## Sc2O3 (Ia-3, Z = 16, 296 K, diffraction)
Measured results
cell volume V: 951.3 Å³, or 11.89 Å³ per atom

## CaV4(CoO4)3 (Im-3, Z = 2)
Measured results
cell volume V: 395.9 Å³, or 9.90 Å³ per atom

## RbO2 (tetragonal CaC2 type, I4/mmm, 6 atoms per cell)
Measured results
cell volume V: 126.4 Å³, or 21.06 Å³ per atom

## GdN (rocksalt, Fm-3m, Z = 4)
Measured results
cell volume V: 124.9 Å³, or 15.61 Å³ per atom

## Y (hexagonal, P63/mmc, 2 atoms per cell)
Measured results
cell volume V: 66.11 Å³, or 33.06 Å³ per atom

## Sr2CrWO6 (Fm-3m, Z = 4, polycrystal, X-ray Rietveld refinement)
Measured results
cell volume V: 478.2 Å³, or 11.96 Å³ per atom

## CH5N6Cl (P21/c, Z = 4, 153 K, diffraction)
Measured results
cell volume V: 546.6 Å³, or 10.51 Å³ per atom

## Mn(BiTe2)2 (R-3m, hexagonal axes, 21 atoms per cell, 295 K, X-ray powder diffraction)
Measured results
cell volume V: 662.2 Å³, or 31.53 Å³ per atom

## Ca3Al2(SiO4)3 (garnet, Ia-3d, Z = 8)
Measured results
cell volume V: 1660 Å³, or 10.37 Å³ per atom

## ZnH4C3N4O2 (Pbca, Z = 8, 293 K, diffraction)
Measured results
cell volume V: 1188 Å³, or 10.61 Å³ per atom

## Hg3B2O6 (R-3c, hexagonal axes, Z = 6, 293 K, diffraction)
Measured results
cell volume V: 894.1 Å³, or 13.55 Å³ per atom

## RaF2 (fluorite type (C1), Fm-3m, 12 atoms per cell)
Measured results
cell volume V: 259.8 Å³, or 21.65 Å³ per atom

## CeInAu2 (Heusler type, Fm-3m, 16 atoms per cell, 298 K, cubic cell doubled relative to CsCl cell)
Measured results
cell volume V: 356.4 Å³, or 22.28 Å³ per atom

## CeMgTl (P-62m, Z = 3, diffraction)
Measured results
cell volume V: 245.9 Å³, or 27.32 Å³ per atom

## U2Ni21B6 (Fm-3m, Z = 4)
Measured results
cell volume V: 1215 Å³, or 10.47 Å³ per atom

## Cd2Hg (MoSi2 type, I4/mmm, 6 atoms per cell)
Measured results
cell volume V: 135.3 Å³, or 22.55 Å³ per atom